formula & symmetry & theory & formation energy per atom [eV atom⁻¹] & experimental value \\
\hline
KBrF$_{4}$ & I4/mcm & HSE06+D3 & -1.7 & formation enthalpy -967.4 kJ/mol, or -1.671 eV/atom (quoted from Shagalov's 2010 dissertation) \\
Ba2Mg2SiGe & Pmc21 & PBEsol & -0.5 & - \\